First-principles data

Calculations on K₂PdBr₄ (potassium palladium bromide) in P4/mmm (+3% uniaxial strain along [001]) with PBEsol0 yield a calculated band gap of 3.20 eV. In the lab, unstrained K2PdBr4 (P4/mmm) shows an optical gap of 1.82 eV (single crystal, 8 K, optical absorption).

Calculations on LuHfNbO₆ (lutetium hafnium niobium oxide) in P312 with r2SCAN yield a density of 7.83 g/cm³, an energy above competing phases of 103 meV/atom and a cohesive energy of 7.24 eV/atom.

With HSE06+D3, we obtain for HgPt₂Se₃ (mercury platinum selenide) in P3̄m1 a density of 11.40 g/cm³ and an energy above competing phases of -44 meV/atom. Experiment gives it a density of 10.9 g/cm³ (jacutingaite, synthetic).

With optB88-vdW, we obtain for the neutral vanadium vacancy (next to 2 C and 3 O) in Al₃V₃C₄O₄ in Pm (28-atom cell, from the pure elements) (remark: doubtful: it includes the strain energy of another functional's geometry) a formation energy of 1.01 eV.